Compound; Symmetry; Theory; n_HSE06; HSE06-calculated refractive-index anisotropy Δn; experimental value
orthorhombic Bi2Ga4O9; Pbam; HSE06, on the structure from r2SCANh, of the electrons alone, at long wavelengths; 2.014; 0.060; refractive index 2.172 (at 580 nm, greatest principal value, prism method)